formula & symmetry & case & experiment & theory & remark & result \\
\hline
beta-zinc dichloride & P2_1/c & - & - & r2SCAN+rVV10 & - & electron mass (at 5° from c) 0.40 m_e; electron mass (along b) 0.44 m_e; electron mass (at 5° from the normal to the bc plane) 0.45 m_e \\
WPO4F & C2/c & at 600 K & - & r2SCAN+U & - & median free path (heat carriers) 5.2 nm; median speed (heat carriers) 2.4 km/s; median lifetime (heat carriers) 2.4 ps \\
Al2Cr3MoC2 & P3m1 & - & - & DFT-HSE06 & - & volume 11.3 Å³/atom \\
RhSi64 & P-43m & - & - & DFT-r2SCAN & - & formation energy 0.01 eV/atom \\
WSb2O6 & P21 & at 600 K & - & DFT-r2SCAN & - & median free path (heat carriers) 5.0 nm; median speed (heat carriers) 2.0 km/s; median lifetime (heat carriers) 2.9 ps \\
Cu2Pd6Ge & C2/m & (100) facet, 8.0 Å film & - & DFT-HSE06 & - & calculated band gap 0.00 eV \\
GaInSb2 & Pmc2_1 & (110) facet, 3.9 Å film & - & DFT-HSE06 & - & surface ionization energy 5.29 eV \\
Mn2CoGe & F-43m & at 16 GPa & - & DFT-HSE06 & doubtful: the run may have ended in a false, metastable or unconverged electronic or spin state & density of states within about 0.2 eV of the Fermi level 0.129 states/eV per atom; spin polarisation near the Fermi level 99.99 %; largest spin moment on one atom 3.921 μB \\
melt-quenched amorphous carbon-hydrogen (69 at.% C and 31 at.% H, mass density 1.988 g cm⁻³) & - & - & - & r2SCAN+rVV10 & a learned potential made the glass; this method failed its lab check; its conductivities tend to be low & Allen-Feldman thermal conductivity at 300 K 1.29 W/(m K); thermal diffusivity at 300 K 0.718 mm²/s \\
Sb4Te3Se3 & Cm & - & - & HSE06+SOC & - & undoped Seebeck coefficient with scattering by density of states (300 K) 12 μV/K; undoped Seebeck coefficient with scattering by density of states (600 K) 3 μV/K; undoped Seebeck coefficient with scattering by density of states (900 K) -8 μV/K \\
KPrS2 & R-3m & - & - & DFT-HSE06 & 4f levels left out & calculated band gap 3.12 eV \\
TiTl3F6 & Immm & - & - & r2SCAN+U & - & nearest neighbours (Ti–F) 1.97 Å; nearest neighbours (Tl–F) 2.66 Å \\
phosphorus heptabromide & Pnma & - & - & r2SCAN+rVV10 shifted to the HSE06 gap & - & refractive index at 589 nm (along a) 2.83; refractive index at 589 nm (along b) 2.24; refractive index at 589 nm (along c) 2.54 \\
Sr3Cu2Sc2O5S2 & I4/mmm & - & band gap = 3.14 eV (undoped) & DFT-HSE06 & - & calculated band gap 3.05 eV \\
Cs2H4TeO6 & C2/c & - & - & r2SCAN+rVV10 & - & gap slope with pressure 102 meV/GPa; calculated gap slope with log volume -3.12 eV; calculated least direct gap slope with log volume -3.12 eV; hydrostatic bulk modulus 30.4 GPa \\
BiInO3 & Pcca & holes & - & r2SCAN+SOC & - & Seebeck coefficient at 600 K (doping 1e+18 per cm³) 780 μV/K; Seebeck coefficient at 600 K (doping 1e+19 per cm³) 581 μV/K; Seebeck coefficient at 600 K (doping 1e+20 per cm³) 384 μV/K; Seebeck coefficient at 600 K (doping 1e+21 per cm³) 189 μV/K \\
B2 GaCo & - & - & volume = 11.92 Å³/atom (diffraction) & HISS & - & volume 11.2 Å³/atom \\
B2 CuPd & Pm-3m & tin substitutional on copper (SnCu), 1 in 16 & - & HSE12 & - & density of states within about 0.4 eV of the Fermi level 0.188 states/eV per atom \\
BiRbO2 & C2/c & - & - & DFT-r2SCAN & - & hole self-trapping energy 0.26 eV; depth of the self-trapped hole's level 0.72 eV \\
Ti2Rh & I4/mmm & - & - & mBEEF & - & density of states within about 0.4 eV of the Fermi level 0.570 states/eV per atom \\
VTlBr6 & C2/m & - & - & DFT-r2SCAN & doubtful & hole mass (harmonic mean over directions) 0.850 m_e \\
Ni15Fe4V & P4/mmm & - & - & DFT-r2SCAN & - & net magnetic moment 0.00 μB/atom \\
Ta2B(101) [I4/mcm]/GeSb2Te4(0001) [R-3m] & - & - & - & r2SCAN+rVV10 & - & shortest distance across 2.59 Å; interface dipole -0.78 eV \\
WO3 & Pbcn & neutral O vacancy, site 8d at 0.22 0.49 0.01, O-rich & - & DFT-r2SCAN & - & formation energy 3.62 eV \\
Zn2Cu5Si & I4/mmm & - & - & r2SCAN, with independent particles & - & film's extinction coefficient k at 365 nm 2.55; film's refractive index n at 365 nm 2.01 \\
Cd4SSe3 & Pmn2_1 & - & - & vdW-DF-C09 & - & formation energy -0.58 eV/atom \\
Ga3Au4AgY2 & P-4m2 & - & - & DFT-r2SCAN & - & electrons per atom (filled shells, Y 4d) 2.0; band centre from the Fermi level (filled shells, Y 4d) -2.52 eV; electrons per atom (filled shells, Ag 4d) 9.8; band centre from the Fermi level (filled shells, Ag 4d) -4.84 eV; electrons per atom (filled shells, Au 5d) 9.6; band centre from the Fermi level (filled shells, Au 5d) -5.21 eV \\
Pt2FeTi & I4/mmm & (112) facet, Pt2FeTi termination above Pt2FeTi & - & DFT-r2SCAN & - & surface energy 2.03 J/m2 \\
monoclinic hafnia & - & lanthanum–magnesium complex (LaHf–MgHf) & - & DFT-HSE06 & the host may rearrange around La_Hf–Mg_Hf(+2) & metastable transition level above valence band (+2/+1) 0.45 eV; metastable transition level below conduction band (+2/+1) 5.24 eV \\
AgSbP2S6 & P-1 & - & - & r2SCAN+rVV10 & - & elastic constant (C11) 79.2 GPa; elastic constant (C12) 8.3 GPa; elastic constant (C13) 16.3 GPa; elastic constant (C22) 31.6 GPa; elastic constant (C23) 11.9 GPa; elastic constant (C33) 42.8 GPa \\
α-quartz SiO2 & P3221 & F on O's site next to Hf on Si's site & - & PBE0 & - & binding energy (positive if they attract) (F_O(+1) + Hf_Si(0) → F_O–Hf_Si(+1)) 0.95 eV; binding energy (positive if they attract) (F_O(-1) + Hf_Si(0) → F_O–Hf_Si(-1)) 0.97 eV \\
DyO2H2Br & P2_1/m & - & - & r2SCAN+rVV10 shifted to the HSE06 gap & - & refractive index at 589 nm (nearly perpendicular to the bc plane) 1.87; refractive index at 589 nm (along b) 1.94; refractive index at 589 nm (at 4° from c) 1.96 \\